Calculated properties

* Mo7W5 [P2/m, no. 10]: EAM (force field) volume per atom 15.8 Å³ per atom
* PdPtNiSi3 [Pmm2]: PBEsol volume per atom 14.2 Å³ per atom
* B20 FeGe [P213]: r2SCAN+D4 volume per atom 12.7 Å³ per atom [lab value: volume 12.89 Å³/atom (diffraction)]
* AlGa2Pt9 [P-3m1, no. 164]: HSE06 volume per atom 14.8 Å³ per atom
* C9H15N9OZn [Cc]: r2SCAN+rVV10 volume per atom 9.3 Å³ per atom
* Cd4ZnSeTe4 [I-4m2]: r2SCAN volume per atom 32.5 Å³ per atom
* AlB2-type MgB2 [P6/mmm]: PET-OMATPES (a learned potential that was trained on r2SCAN), at its own relaxed structure and not DFT's volume per atom 9.5 Å³ per atom [lab value: volume 9.68 Å³/atom (diffraction)]
* stannite-type CdCu2SiTe4: r2SCAN volume per atom 28.0 Å³ per atom